First-principles data

rhombohedral Na3Tm3TeSe8 (R-3m)
functional: r2SCAN+rVV10
distance to the next valence band: 0.51 eV

orthorhombic LaGaO3 (Pnma), (120) facet
functional: r2SCAN meta-GGA
surface energy: 1.30 J/m2

tetragonal SrMgPtGe2 (I-4m2), biaxial ε∥ = +0.75%, (001) plane
functional: DFT (PBEsol)
density of states within about 0.2 eV of the Fermi level: 0.344 states/eV per atom
energy relative to the unstrained cell: 0.954 meV/atom
mean in-plane stress, positive in tension: 0.945 GPa

CdS(0001)/Re3B interface
functional: r2SCAN with HSE06 band edges
remark: this method failed its lab check
electron barrier: -0.23 eV
hole barrier: 2.39 eV

monoclinic Y4SnAsSe2 (P2/m)
functional: r2SCAN+rVV10
nearest neighbours (Y–As): 2.90 Å
nearest neighbours (Y–Se): 2.93 Å
nearest neighbours (Y–Sn): 2.95 Å

monoclinic BaAg2GeS3Se (P21)
functional: HSE06 hybrid DFT
volume: 24.9 Å³/atom

monoclinic BaV(PO4)2 (C2/m)
functional: r2SCAN+U
vibrational free energy (50 K): 88 meV/atom
vibrational free energy (100 K): 87 meV/atom
vibrational free energy (200 K): 78 meV/atom
vibrational free energy (298 K): 63 meV/atom
vibrational free energy (600 K): -14 meV/atom
vibrational free energy (1000 K): -169 meV/atom

rhombohedral BiInS2 (R-3m)
functional: r2SCAN+rVV10
states at the Fermi level: 0.011 per eV per atom

tetragonal NbO2 (I41/a)
functional: HSE06 with spin–orbit coupling
undoped Seebeck coefficient (900 K): -605 μV/K

monoclinic ZrO2 (P21/c), (F(O)–V(O)) defect complex
functional: r2SCAN meta-GGA
lowest energy found relative to the nearest pair (charge +3, 3.97 Å apart): -0.09 eV
lowest energy found relative to the nearest pair (charge +3, 4.03 Å apart): -0.13 eV
lowest energy found relative to the nearest pair (charge +3, 4.81 Å apart): 0.02 eV
lowest energy found relative to the nearest pair (charge +3, 5.03 Å apart): 0.02 eV

amorphous SiC4.882 (ρ = 2.499 g/cm³)
functional: r2SCAN+rVV10
remark: a learned potential made the glass
harmonic heat capacity (100 K): 0.152 J/(g K)
harmonic heat capacity (150 K): 0.309 J/(g K)
harmonic heat capacity (200 K): 0.470 J/(g K)
harmonic heat capacity (250 K): 0.622 J/(g K)
harmonic heat capacity (300 K): 0.759 J/(g K)
harmonic heat capacity (400 K): 0.983 J/(g K)

rhombohedral Zr2TaFe8Al (R3m)
functional: r2SCAN meta-GGA
nearest neighbours (Fe–Fe): 2.43 Å
nearest neighbours (Zr–Fe): 2.84 Å
nearest neighbours (Fe–Al): 2.85 Å
nearest neighbours (Ta–Fe): 2.87 Å

C2/m TiO(001) on Pna21 ZnGeN2(010)
functional: r2SCAN+rVV10
shortest distance across: 1.88 Å
interface dipole: -1.47 eV

Rb3KFe2O8 (P-3m1)
functional: r2SCAN+U
hole mass (in the ab plane): 11 m_e
hole mass (along c): 40 m_e

tetragonal Rh3CoNi12 (P4/mmm)
functional: AM05
remark: doubtful: it includes the strain energy of another functional's geometry
energy of formation: 0.05 eV/atom

rhombohedral Tl2CeU3O12 (R-3m)
functional: r2SCAN meta-GGA
electrons per atom (filled shells, Ce 4f): 0.9
band centre from the valence band top (filled shells, Ce 4f): -1.26 eV
electrons per atom (filled shells, U 6d): 1.6
band centre from the valence band top (filled shells, U 6d): -3.07 eV
electrons per atom (filled shells, U 5f): 2.4
band centre from the valence band top (filled shells, U 5f): -1.74 eV

CdSe(0001)/RhIn interface
functional: r2SCAN with HSE06 band edges
remark: this method failed its lab check
electron barrier: 0.00 eV
hole barrier: 1.41 eV

tetragonal NbAu2Zn (P4/mmm)
functional: r2SCAN meta-GGA
states at the Fermi level: 0.63 per eV per atom

C10H6O6 (C2/c), at 0.5 GPa
functional: r2SCAN+D3(BJ)
volume: 9.5 Å³/atom
experiment: C10H6O6 (C2/c) at ambient pressure: volume = 10.47 Å³/atom (296 K, diffraction)

tetragonal ZrIrPt2 (P4/mmm), 193Ir Mössbauer resonance
functional: r2SCAN meta-GGA
isomer shift against Ir metal (Ir): 0.00 mm/s

orthorhombic Cs2Te3 (Cmc21)
functional: r2SCAN+rVV10 shifted to the HSE06 gap
calculated onset above band gap: 0.10 eV
onset of direct absorption at 10 per μm: 1.48 eV
efficiency of an ideal solar cell 0.5 μm thick by direct absorption: 29.3 %

Ti6Ru5Ir (Immm)
functional: r2SCAN meta-GGA
states at the Fermi level: 0.24 per eV per atom

monoclinic PdGeSeS2 (C2/m)
functional: r2SCAN and r2SCAN+rVV10
static permittivity: 8.7

hexagonal Sc10Ge3As3 (P-62m)
functional: r2SCAN meta-GGA
plasma frequency: 2.01 eV
rms Fermi velocity: 2.19 ×10⁵ m/s
resistivity times mean free path: 28.4 ×10⁻¹⁶ Ω m²
lowest plasma frequency: 1.99 eV
highest plasma frequency: 2.04 eV
resistivity times mean free path along best axis: 28.0 ×10⁻¹⁶ Ω m²

Sr2MnRh4As3 (P-4m2)
functional: r2SCAN meta-GGA
bulk modulus: 120 GPa

hexagonal CsTbS2 (P63/mmc)
functional: r2SCAN+rVV10
elastic constant (C11): 85.0 GPa
elastic constant (C12): 28.9 GPa
elastic constant (C13): 26.9 GPa
elastic constant (C33): 93.1 GPa
elastic constant (C44): 26.7 GPa

orthorhombic PtSnO4 (Pmn21)
functional: Boltzmann equation in r2SCAN
share of the lattice thermal conductivity that is tunnelling between modes at 300 K by the Boltzmann equation in r2SCAN: 1.00 %
ratio of the lattice thermal conductivity in r2SCAN at 300 K in the best direction to that in the worst: 2.1
lattice thermal conductivity in r2SCAN at 300 K in the worst direction: 24.43 W/(m K)
mean width of the phonons, as a share of their frequency, in r2SCAN at 300 K: 0.5 %
mean lattice thermal conductivity at 300 K by the Boltzmann equation in r2SCAN: 34.41 W/(m K)

monoclinic Li4NiGeO6 (C2)
functional: r2SCAN+U
electrons per atom (filled shells, Ni 3d): 8.0
band centre from the valence band top (filled shells, Ni 3d): -3.44 eV
electrons per atom (filled shells, Ge 4s): 0.6
band centre from the valence band top (filled shells, Ge 4s): -6.96 eV
electrons per atom (filled shells, Ge 4p): 0.9
band centre from the valence band top (filled shells, Ge 4p): -4.28 eV

trigonal InGaAl4P6 (P3m1)
functional: DFT (PBEsol)
lowest optical phonon at the zone centre (negative if imaginary): 45.24 cm⁻¹
mean electronic relative permittivity: 9.079
long-wavelength refractive index (mean over directions): 3.013

tetragonal Y4MoAl3 (I4/mmm), keeping the Sc4MoAl3 lattice
functional: HISS
density of states within about 0.2 eV of the Fermi level: 0.315 states/eV per atom

trigonal Cd8S3Se5 (P3m1), neutral V(Cd) (site 1 of 8), 48-atom cell, μi = μi(pure element)
functional: r2SCAN+D3(BJ)-ATM
remark: doubtful: it includes the strain energy of another functional's geometry
defect formation energy: 4.42 eV

rhombohedral ZnAlSbTe (R3m), Te(Sb)
functional: HSE06 hybrid DFT
transition level above valence band (+1/-1): 1.90 eV
transition level below conduction band (+1/-1): 0.15 eV